Simulation summary

[rev-vdW-DF2] VTi2S2Se4 [P3m1, no. 156]: volume per atom = 20.7 Å³ per atom
[DFT-r2SCAN] Ag3AsO4 [P-43n]: mean Bader effective charge QB of Ag = 0.66 e, mean Bader effective charge QB of As = 2.76 e, mean Bader effective charge QB of O = -1.18 e
[DFT-r2SCAN] Ca2ZnSi2O7 [P-421m]: hole effective mass in the ab plane = 6.0 m₀, hole eff. mass (c direction) = 2.1 m₀
[DFT-r2SCAN] InLiNa2F6 [P21/c, no. 14]: magnitude of the Li quadrupole coupling constant = 0.045 MHz, highest ν_NQR(Li) = 0.023 MHz, EFG Vzz (In) = 2.05 ×10²¹ V/m², asymmetry parameter η of the In EFG tensor = 0.47, magnitude of the In quadrupole coupling constant = 38.3 MHz, highest ν_NQR(In) = 6.27 MHz
[r2SCAN+rVV10] amorphous 69Al2O3–31La2O3 (mol%) (remark: a learned potential made the glass): specific heat capacity in the harmonic approximation at 100 K = 0.198 kJ/(kg K), specific heat capacity in the harmonic approximation at 150 K = 0.304 kJ/(kg K), specific heat capacity in the harmonic approximation at 200 K = 0.391 kJ/(kg K), specific heat capacity in the harmonic approximation at 250 K = 0.460 kJ/(kg K), specific heat capacity in the harmonic approximation at 300 K = 0.513 kJ/(kg K), specific heat capacity in the harmonic approximation at 400 K = 0.586 kJ/(kg K)
[DFT-r2SCAN] KSrAsO4·8H2O [I41md]: frequency of the most intense IR-active phonon = 3334 cm^-1, maximum IR mode intensity = 5978 km/mol, total infrared absorption intensity = 29895 km/mol, frequency of the highest polar LO mode = 3547 cm^-1
[DFT-r2SCAN] GaAu4Mg2Ca [R-3m, no. 166]: magnitude of the Mg quadrupole coupling constant = 7.14 MHz, highest ν_NQR(Mg) = 2.14 MHz, EFG Vzz (Ga) = -0.51 ×10²¹ V/m², asymmetry parameter η of the Ga EFG tensor = 0.00, magnitude of the Ga quadrupole coupling constant = 2.10 MHz, highest ν_NQR(Ga) = 1.05 MHz
[DFT-r2SCAN] AlGa3Ni4La2 [P-4m2, no. 115]: CIELAB lightness L* = 80, colour parameter a* = 1, CIELAB yellow-blue coordinate b* = 7, chroma C* = 7
[r2SCAN with HSE06's shift] amorphous Si63Al37 oxynitride with 30% N (remark: a learned potential made the glass): calculated optical gap E_opt from Tauc extrapolation = 5.525 eV, n(633 nm) = 1.707
[DFT-r2SCAN] BiNi2Sc2Sb [Pm, no. 6]: Bi 6p orbital occupancy per atom = 3.9, occupied Bi 6p band center relative to the valence band maximum = -3.50 eV, Sb 5s orbital occupancy per atom = 1.6, occupied Sb 5s band center relative to the valence band maximum = -10.32 eV, Sb 5p orbital occupancy per atom = 3.9, occupied Sb 5p band center relative to the valence band maximum = -3.69 eV
[r2SCAN+rVV10] CuRb2I2Cl2 [Cmce, no. 64]: distance between the nearest copper and chlorine atoms = 2.25 Å, distance between the nearest copper and iodine atoms = 2.75 Å, distance between the nearest rubidium and chlorine atoms = 3.37 Å
[DFT-r2SCAN] Mn4VTa5 [P4/mmm, no. 123]: unscreened plasma frequency = 4.03 eV, RMS Fermi velocity = 4.77 ×10⁵ m/s, product of resistivity and mean free path = 15.3 ×10⁻¹⁶ Ω m², minimum unscreened plasma frequency = 3.32 eV, maximum Drude plasma frequency = 4.34 eV, ρ0λ along the best axis = 13.1 ×10⁻¹⁶ Ω m²
[DFT-r2SCAN] Zn2Pt9Ta [P4/mmm, no. 123]: D(EF) = 0.67 per eV per atom
[DFT-r2SCAN] AgMg2Y [Cmcm, no. 63]: incompressibility = 55 GPa
[DFT-r2SCAN] AuSrSb [P63/mmc, no. 194]: density = 7.952 g/cm^3, average distance from each atom to its closest neighbor = 2.984 Å, a-axis lattice constant = 4.720 Å, c-axis length = 8.796 Å, mean distance d_avg of the 3 nearest atoms from the Sb site = 2.725 Å; vs measured: a = 4.677, c = 8.696 Å (single crystal, powder XRD)
[PBE0] monoclinic zirconium oxide [P21/c, no. 14], chlorine substituting for oxygen paired with tantalum substituting for zirconium: association energy (positive = bound) for (Cl_O-Ta_Zr)^•• formed from Cl_O^• + Ta_Zr^• = -0.25 eV, association energy (positive = bound) for (Cl_O-Ta_Zr)^• formed from Cl_O^• + Ta_Zr^× = 0.22 eV, association energy (positive = bound) for (Cl_O-Ta_Zr)^× formed from Cl_O^× + Ta_Zr^× = 0.54 eV
[r2SCAN+U] ScNiZnO4 [C2/c, no. 15]: TN = 37 K, T_MFA = 46 K, Weiss temperature = 42 K, spin-wave bandwidth = 44 meV, highest magnon speed = 3.1 km/s, slowest spin-wave velocity vsw = 2.1 km/s
[DFT-r2SCAN] potassium hexafluorotechnetate(IV) (K2TcF6) [P-3m1, no. 164]: Weiss temperature = -7.5 K
[DFT-r2SCAN] Ga2IrCa2 [C2/c, no. 15]: ε2 at 0.5 eV excluding the intraband (Drude) term = 80, ε2 at 0.75 eV excluding the intraband (Drude) term = 45, ε2 at 1 eV excluding the intraband (Drude) term = 28, ε2 at 1.25 eV excluding the intraband (Drude) term = 20, ε2 at 1.5 eV excluding the intraband (Drude) term = 15, ε2 at 2 eV excluding the intraband (Drude) term = 11
[r2SCAN+rVV10 shifted to the HSE06 gap] C3H5NS2 [P-1, no. 2]: n∞ = 1.91, ε∞ = 3.64, refractive index n (λ = 589 nm) = 1.97, optical birefringence (λ → ∞) = 0.442, birefringence at 589 nm = 0.511, Abbe value = 20
[DFT-r2SCAN] KBOC (K3B6O10Cl) [R3m, no. 160]: Raman shift of the strongest line = 310 cm^-1, percentage of the total Raman spectral area in the strongest line = 20, scattering efficiency of the most intense Raman band = 7.7 ×10⁻⁹ per cm per sr, Raman efficiency summed over all modes = 39 ×10⁻⁹ per cm per sr, mean optical dielectric constant = 2.41
[r2SCAN with spin–orbit coupling] C15H14O5S [P-1, no. 2]: spin splitting of the valence band = 0.00 meV, coefficient α of the SOC-induced valence-band spin splitting = 0.00 eV Å, conduction band spin-splitting energy = 0.00 meV, conduction-band spin-splitting coefficient α = 0.00 eV Å
[DFT-r2SCAN] V3MnRu4 [R-3m] (remark: metallic, and in good metals electrons carry most of the heat): ratio of bulk modulus to shear modulus = 2.19, compressional wave velocity = 6.53 km/s, transverse elastic wave velocity vt = 3.48 km/s, average sound speed v_avg = 3.89 km/s, θD = 487 K, κph,min = 1.3 W/m·K
[r2SCAN+rVV10] La4S3 [R-3m, no. 166]: unscreened plasma frequency = 2.50 eV, RMS Fermi velocity = 3.95 ×10⁵ m/s, product of resistivity and mean free path = 34.1 ×10⁻¹⁶ Ω m², minimum unscreened plasma frequency = 0.87 eV, maximum Drude plasma frequency = 3.00 eV, ρ0λ along the best axis = 24.1 ×10⁻¹⁶ Ω m²